Computed values

We ran DFT-r2SCAN on cotunnite (lead dichloride) (PbCl2) (at 2 GPa) and found that its lowest zone-center optical phonon frequency (negative if imaginary) is 26.71 cm⁻¹, its direction-averaged CLTE at 300 K is 19.75 ppm/K, its mode-averaged Grüneisen parameter at T = 300 K is 1.539, its C_p at 300 K is 74.22 J/(mol K) and its standard entropy at 298.15 K is 128.37 J/(mol K). Experimentally, PbCl2 (Pnma) at ambient pressure has a linear thermal expansion coefficient of 31 10⁻⁶/K (293 to 393 K), a heat capacity of 18.35 cal/(mol K) (298 K) and a standard entropy of 136 J/(mol K) (298.15 K).
We ran DFT-PBEsol on tellurium (Te) (space group P3121, #152) (at 1.5 GPa) and found that its lowest zone-center optical phonon frequency (negative if imaginary) is 79.84 cm⁻¹, its direction-averaged CLTE at 300 K is 10.88 ppm/K, its linear thermal expansivity normal to the c-axis at 300 K is 13.99 ppm/K, its mode-averaged Grüneisen parameter at T = 300 K is 1.080, its C_p at 300 K is 24.75 J/(mol K) and its standard entropy at 298.15 K is 47.76 J/(mol K). In the lab, Te (A8, P3121) at ambient pressure shows a linear thermal expansion coefficient of 27.2 10⁻⁶/K (in the basal plane). In the lab, Te (P3121) at ambient pressure shows a Grüneisen parameter of 1.28 (thermodynamic) and a standard entropy of 49.5 J/(mol K) (298 K, literature data). In the lab, Te (hexagonal, P3121) at ambient pressure shows a linear thermal expansion coefficient of 17 10⁻⁶/K (polycrystal, 295 K) and a heat capacity of 25.1 J/(mol K) (298 K).
We ran DFT-r2SCAN on TaVC2 (space group Pmmn, #59) and found that its lowest zone-center optical phonon frequency (negative if imaginary) is 110.3 cm⁻¹, its direction-averaged CLTE at 300 K is 6.845 ppm/K, its mode-averaged Grüneisen parameter at T = 300 K is 2.147, its C_p at 300 K is 74.64 J/(mol K) and its standard entropy at 298.15 K is 75.32 J/(mol K).
When Pd3In (space group Pm-3m, #221) is calculated with DFT-r2SCAN, the lowest zone-center optical phonon frequency (negative if imaginary) is 120.0 cm⁻¹, the direction-averaged CLTE at 300 K is 13.34 ppm/K, the mode-averaged Grüneisen parameter at T = 300 K is 2.543, the C_p at 300 K is 101.36 J/(mol K) and the standard entropy at 298.15 K is 157.68 J/(mol K).
When Nb3Te (space group Pm-3n) is calculated with DFT-PBEsol, the lowest zone-center optical phonon frequency (negative if imaginary) is 116.4 cm⁻¹, the direction-averaged CLTE at 300 K is 7.728 ppm/K, the mode-averaged Grüneisen parameter at T = 300 K is 1.937, the C_p at 300 K is 96.84 J/(mol K) and the standard entropy at 298.15 K is 128.20 J/(mol K).
We ran DFT-PBEsol on MgSnPAs (space group I212121, #24) and found that its lowest zone-center optical phonon frequency (negative if imaginary) is 68.58 cm⁻¹, its direction-averaged CLTE at 300 K is 3.264 ppm/K, its mode-averaged Grüneisen parameter at T = 300 K is 0.375, its C_p at 300 K is 91.24 J/(mol K) and its standard entropy at 298.15 K is 129.52 J/(mol K).
When ordered In0.2Ga0.4Al0.4Sb (space group Imm2, #44) is calculated with PET-OMAD-S (machine-learned potential), the lowest zone-center optical phonon frequency (negative if imaginary) is 38.44 cm⁻¹, the direction-averaged CLTE at 300 K is 4.411 ppm/K, the mode-averaged Grüneisen parameter at T = 300 K is 0.481, the C_p at 300 K is 47.10 J/(mol K) and the standard entropy at 298.15 K is 76.86 J/(mol K).
We ran PET-OMAD-S (machine-learned potential) on ordered InP0.5As0.25Sb0.25 (space group P-4m2, #115) and found that its lowest zone-center optical phonon frequency (negative if imaginary) is 39.75 cm⁻¹, its direction-averaged CLTE at 300 K is 4.094 ppm/K, its mode-averaged Grüneisen parameter at T = 300 K is 0.481, its C_p at 300 K is 46.86 J/(mol K) and its standard entropy at 298.15 K is 74.66 J/(mol K).
We ran DFT (LDA) on alpha-magnesium sulphate (MgSO4) and found that its lowest zone-center optical phonon frequency (negative if imaginary) is 152.7 cm⁻¹, its direction-averaged CLTE at 300 K is 10.97 ppm/K, its mode-averaged Grüneisen parameter at T = 300 K is 1.027, its C_p at 300 K is 95.58 J/(mol K) and its standard entropy at 298.15 K is 85.50 J/(mol K). When it is measured, the linear thermal expansion coefficient is 12.5 10⁻⁶/K (300 K, neutron powder diffraction). When MgSO4 (orthorhombic) is measured, the standard entropy is 91.6 J/(mol K) (298 K). When MgSO4 (phase not stated) is measured, the heat capacity is 96.27 J/(mol K) (298 K).
When B2AsSb (space group R3m, #160) is calculated with DFT-PBEsol, the lowest zone-center optical phonon frequency (negative if imaginary) is 110.1 cm⁻¹, the direction-averaged CLTE at 300 K is 4.673 ppm/K, the linear thermal expansivity normal to the c-axis at 300 K is 4.931 ppm/K, the linear thermal expansivity along c at 300 K is 4.157 ppm/K, the mode-averaged Grüneisen parameter at T = 300 K is 0.879 and the C_p at 300 K is 72.52 J/(mol K).
When PtCu2Al (space group P4/mmm, #123) is calculated with DFT-PBEsol, the lowest zone-center optical phonon frequency (negative if imaginary) is 125.9 cm⁻¹, the direction-averaged CLTE at 300 K is 11.97 ppm/K, the mode-averaged Grüneisen parameter at T = 300 K is 2.178, the C_p at 300 K is 96.44 J/(mol K) and the standard entropy at 298.15 K is 130.80 J/(mol K).
We ran DFT-r2SCAN on TiNbCN (space group P4/mmm, #123) and found that its lowest zone-center optical phonon frequency (negative if imaginary) is 230.9 cm⁻¹, its direction-averaged CLTE at 300 K is 6.488 ppm/K, its linear thermal expansivity normal to the c-axis at 300 K is 6.161 ppm/K, its linear thermal expansivity along c at 300 K is 7.141 ppm/K, its mode-averaged Grüneisen parameter at T = 300 K is 1.956 and its C_p at 300 K is 76.28 J/(mol K).
When Cr3Si-type Nb3Sb (at 4 GPa) is calculated with DFT-PBEsol, the lowest zone-center optical phonon frequency (negative if imaginary) is 118.3 cm⁻¹, the direction-averaged CLTE at 300 K is 6.230 ppm/K, the mode-averaged Grüneisen parameter at T = 300 K is 1.711, the C_p at 300 K is 95.96 J/(mol K) and the standard entropy at 298.15 K is 123.08 J/(mol K). As measured, Nb0.75Sb0.25 (alloy, Pm-3n) at ambient pressure has a heat capacity of 24.45 J/(mol K) (300 K, heat-pulse calorimetry).
We ran DFT-r2SCAN on V2MoRu (space group P4/mmm, #123) and found that its lowest zone-center optical phonon frequency (negative if imaginary) is 145.1 cm⁻¹, its direction-averaged CLTE at 300 K is 6.075 ppm/K, its linear thermal expansivity normal to the c-axis at 300 K is 5.774 ppm/K, its linear thermal expansivity along c at 300 K is 6.679 ppm/K, its mode-averaged Grüneisen parameter at T = 300 K is 1.705 and its C_p at 300 K is 93.00 J/(mol K).
When ordered Sn0.5Si0.5SSe (space group C2, #5) is calculated with DFT-r2SCAN, the lowest zone-center optical phonon frequency (negative if imaginary) is 56.33 cm⁻¹, the direction-averaged CLTE at 300 K is 11.98 ppm/K, the mode-averaged Grüneisen parameter at T = 300 K is 0.492, the C_p at 300 K is 66.99 J/(mol K) and the standard entropy at 298.15 K is 98.43 J/(mol K).
When BeCdSn2As4 (space group I-4, #82) is calculated with PET-OMAD-S (machine-learned potential), the lowest zone-center optical phonon frequency (negative if imaginary) is 55.82 cm⁻¹, the direction-averaged CLTE at 300 K is 5.309 ppm/K, the mode-averaged Grüneisen parameter at T = 300 K is 0.600, the C_p at 300 K is 183.92 J/(mol K) and the standard entropy at 298.15 K is 280.80 J/(mol K).
When Ba3S2Se (space group P-3m1) is calculated with PET-OMAD-S (machine-learned potential), the lowest zone-center optical phonon frequency (negative if imaginary) is 61.41 cm⁻¹, the direction-averaged CLTE at 300 K is 13.77 ppm/K, the linear thermal expansivity normal to the c-axis at 300 K is 12.61 ppm/K, the linear thermal expansivity along c at 300 K is 16.07 ppm/K, the mode-averaged Grüneisen parameter at T = 300 K is 1.430 and the C_p at 300 K is 147.96 J/(mol K).
We ran DFT-PBEsol on TiRuTe (space group F-43m, #216) and found that its lowest zone-center optical phonon frequency (negative if imaginary) is 210.6 cm⁻¹, its direction-averaged CLTE at 300 K is 7.183 ppm/K, its mode-averaged Grüneisen parameter at T = 300 K is 1.720, its C_p at 300 K is 70.08 J/(mol K) and its standard entropy at 298.15 K is 88.83 J/(mol K).
We ran DFT-r2SCAN on Pd2PtAl (space group P4/mmm) and found that its lowest zone-center optical phonon frequency (negative if imaginary) is 97.71 cm⁻¹, its direction-averaged CLTE at 300 K is 10.67 ppm/K, its mode-averaged Grüneisen parameter at T = 300 K is 2.366, its C_p at 300 K is 96.72 J/(mol K) and its standard entropy at 298.15 K is 137.20 J/(mol K).
We ran DFT-r2SCAN on ordered Hf0.5Zr0.5O2 (space group P2/c, #13) and found that its lowest zone-center optical phonon frequency (negative if imaginary) is 113.7 cm⁻¹, its direction-averaged CLTE at 300 K is 1.100 ppm/K, its mode-averaged Grüneisen parameter at T = 300 K is 0.283, its C_p at 300 K is 56.97 J/(mol K) and its standard entropy at 298.15 K is 58.02 J/(mol K).
When IrPt3 (space group P4/mmm) is calculated with PET-OMAD-S (machine-learned potential), the lowest zone-center optical phonon frequency (negative if imaginary) is 82.70 cm⁻¹, the direction-averaged CLTE at 300 K is 6.812 ppm/K, the mode-averaged Grüneisen parameter at T = 300 K is 2.150, the C_p at 300 K is 97.72 J/(mol K) and the standard entropy at 298.15 K is 154.52 J/(mol K).
When CuNbAl2 (space group P4/mmm) is calculated with PET-OMAD-S (machine-learned potential), the lowest zone-center optical phonon frequency (negative if imaginary) is 128.8 cm⁻¹, the direction-averaged CLTE at 300 K is 13.45 ppm/K, the linear thermal expansivity normal to the c-axis at 300 K is 11.64 ppm/K, the linear thermal expansivity along c at 300 K is 17.06 ppm/K, the mode-averaged Grüneisen parameter at T = 300 K is 2.082 and the C_p at 300 K is 92.44 J/(mol K).
We ran DFT-PBEsol on In2Al2AsP3 (space group P-4m2) and found that its lowest zone-center optical phonon frequency (negative if imaginary) is 58.25 cm⁻¹, its direction-averaged CLTE at 300 K is 3.968 ppm/K, its mode-averaged Grüneisen parameter at T = 300 K is 0.555, its C_p at 300 K is 176.56 J/(mol K) and its standard entropy at 298.15 K is 226.72 J/(mol K).
We ran DFT-PBEsol on MgTi2Sn (space group P4/mmm, #123) and found that its lowest zone-center optical phonon frequency (negative if imaginary) is 168.9 cm⁻¹, its direction-averaged CLTE at 300 K is 11.48 ppm/K, its mode-averaged Grüneisen parameter at T = 300 K is 1.552, its C_p at 300 K is 96.84 J/(mol K) and its standard entropy at 298.15 K is 122.64 J/(mol K).